Simulation summary

Ba2OBr2 (Ibam, #72), p-type conduction / HSE06+SOC / 600 K Seebeck coefficient when doped to 1e+18 carriers per cubic centimeter 763 uV/K / 600 K Seebeck coefficient when doped to 1e+19 carriers per cubic centimeter 564 uV/K / 600 K Seebeck coefficient when doped to 1e+20 carriers per cubic centimeter 367 uV/K / 600 K Seebeck coefficient when doped to 1e+21 carriers per cubic centimeter 178 uV/K
TiRuTe (F-43m, #216), temperature: 300, bands: hse06, carriers: holes, doping: 19 / strained cells' levels (r2SCAN, without spin-orbit coupling) / DP constant for holes 1.3 eV
Na2UO3(TeO3) (R3, #146) / r2SCAN meta-GGA / ΔEf -2.21 eV per atom
Nd4Mg3Co2 (P2/m) / r2SCAN meta-GGA (remark: 4f levels left out) / computed band gap 0.00 eV
chalcostibite CuSbS2 (Pnma) / GGA-PBEsol (remark: without LO-TO splitting) / highest-frequency Γ mode without LO–TO splitting 343 cm^-1 [observed: CuSbS2 (orthorhombic chalcostibite, Pnma): highest zone-centre phonon = 332 cm⁻¹ (film, Raman spectroscopy)]
Ga7P4Sb3 (R3m) / GGA-PBEsol / ΔEf -0.20 eV per atom
Ti2Se (P63/mmc, #194) / GGA-PBEsol / frequency of the lowest Γ-point optical mode (negative values denote imaginary frequencies) 97.41 cm^-1
RhPS (Pbca, #61) / HSE06 hybrid DFT / computed band gap 2.03 eV
Sr3Ca2O5 (C2/m, #12) / r2SCAN meta-GGA / ΔEf -3.04 eV per atom
Ni3Ge(111) deposited on Cu(111) / r2SCAN+rVV10 / work of separation W_sep 3.82 J/m2 / shortest distance across the interface 2.50 angstrom / work function difference (Ni3Ge minus Cu) 0.0738 eV
CsK2At3 (P-3m1), (10-10) surface, 18.1 Å film / HSE06 hybrid DFT / average nearest-neighbor distance ⟨dNN⟩ 3.586 angstrom / height difference between the highest and lowest nuclei in the film 16.83 angstrom / shortest interatomic contact 3.369 angstrom
KBaYB6O12 (R3, #146) / r2SCAN shifted to the HSE06 gap / n(0) 1.62 / electronic dielectric constant 2.63 / refractive index at 589 nm 1.63 / birefringence Δn at long wavelengths 0.078 / optical birefringence at 589 nm 0.080 / Abbe number Vd 70